Computed values

ordered InP₀.₅Sb₀.₅ (P1), neutral phosphorus-on-antimony antisite defect (P_Sb) (site 2 of 2), 36-atom cell by r²SCANh => theoretical largest energy gap near the Fermi level 0.724 eV, theoretical energy of the lowest unoccupied state relative to the highest occupied state 0.724 eV
Ge₆S₃Se₂Te (Cm), antimony-for-selenium substitution (Sb_Se) (site 2 of 2), 1 in 6 by HSE => theoretical largest energy gap near the Fermi level 0.207 eV, theoretical energy of the lowest unoccupied state relative to the highest occupied state 0.000 eV
α-Bi₂Te₃, antimony-for-tellurium substitution (Sb_Te) (3-fold site), 1 in 21 by DFT-LDA => theoretical largest energy gap near the Fermi level 0.287 eV, theoretical energy of the lowest unoccupied state relative to the highest occupied state 0.000 eV [experiment: undoped Bi2Te3 (R-3m): band gap = 0.13 eV (298 K)]
Ca₃Co₂O₆ (R3̄c), platinum-for-cobalt substitution (Pt_Co) (site 1 of 2), 1 in 8 by HSE (remark: doubtful) => theoretical largest energy gap near the Fermi level 1.079 eV [experiment: Ca3Co2O6 (R-3c): band gap = 1.35 eV (film, UV-visible absorption)]